Computed values

BaPr2CuO5 [P4/mbm] / r2SCAN / bulk modulus B: 131 GPa
C6H8N10S2Zn [P-1] / r2SCAN+rVV10 / bulk modulus B: 15 GPa
Bi2MgSe4 [R-3m, rhombohedral] / r2SCAN+rVV10 / bulk modulus B: 37 GPa
cubic lanthanum aluminate / r2SCAN / bulk modulus B: 212 GPa [measured: LaAlO3 (R-3c): bulk modulus 195.8 GPa (average of Carpenter et al.'s measured elastic constants)]